First-principles data

crystal & symmetry & theory & remark & E_form [eV/atom] & measured \\
\hline
Cs2KZn3As3 & P63/mcm & DFT (r2SCAN) & - & -0.56 & - \\
Cs2TlNbSe4 & I-42m & r2SCAN+rVV10 & - & -1.13 & - \\
Ag3Hf2F14 & C2/m & DFT (r2SCAN) & - & -2.74 & - \\
Rh3Zn5 & Im-3m & r2SCAN+rVV10 & - & -0.43 & - \\
Tl2PbO2 & P-3m1 & r2SCAN+rVV10 & - & -0.82 & - \\
NbGaSi & C2/c & DFT (r2SCAN) & - & -0.39 & - \\
CsAl2Ge3SiTe2 & Amm2 & DFT (r2SCAN) & - & -0.34 & - \\
Rb2MgZnF6 & Fm-3m & DFT (r2SCAN) & - & -3.18 & - \\
ZnCo4O5 & I-4m2 & hybrid DFT (HSE06) & - & -1.50 & - \\
η-Mn3N2 & I4/mmm & DFT (r2SCAN) & - & -0.58 & formation enthalpy = -204.2 kJ/mol (tetragonal) \\
Ca2Co2GeC & Immm & DFT (r2SCAN) & - & -0.29 & - \\
As3PTeS4 & P-1 & r2SCAN+D4 & - & -0.09 & - \\
Cs4Ni3PtO8 & Cm & DFT (r2SCAN) & - & -1.26 & - \\
Mo2B3 & P6_3/mmc & DFT (r2SCAN) & - & -0.17 & - \\
Ta2WOsGe2 & C2 & DFT (r2SCAN) & - & -0.18 & - \\
RbAcO2 & P6_3/mmc & hybrid DFT (HSE06) & - & -2.55 & - \\
Co3ZnH & Pm-3m & DFT-PBEsol & - & -0.01 & - \\
Sr2HfZrO6 & P21/m & DFT (r2SCAN) & - & -3.62 & - \\
Mo3Ni & Pm-3m & DFT (LDA) & - & 0.09 & - \\
Sc5Al3 & P6_3/mcm & DFT (r2SCAN) & - & -0.34 & - \\
Cs2LiPS4 & Fddd & DFT (r2SCAN) & - & -1.21 & - \\
Fr2Fe2U3O13 & R-3m & r2SCAN+U & - & -2.62 & - \\
Ta2NbN3 & P-6m2 & r2SCAN+rVV10 & doubtful: it includes the strain energy of another functional's geometry & -1.40 & - \\
Ga2Cr3O8 & P-1 & r2SCAN+U & - & -2.18 & - \\
Sc3Co & Cmcm & DFT-PBEsol & - & -0.21 & - \\
Sc4C2PI & P6_3/mmc & r2SCAN+rVV10 & - & -1.06 & - \\
Ba3Zr3O6(BO3)2 & P-62m & DFT (r2SCAN) & - & -3.38 & - \\
V6GaSn & F4_132 & DFT-PBE & - & -0.12 & - \\
AgAuSe & Pnma & r2SCAN+rVV10 & - & -0.07 & - \\
BiSI & Pnma & r2SCAN+rVV10 & - & -0.48 & formation enthalpy = -121.7 kJ/mol (powder, 298 K, EMF of concentration cells) \\
LiBeN & Pnma & hybrid DFT (HSE06) & - & -0.83 & - \\
LaRu2Ga2B & P4/mmm & DFT (r2SCAN) & - & -0.68 & - \\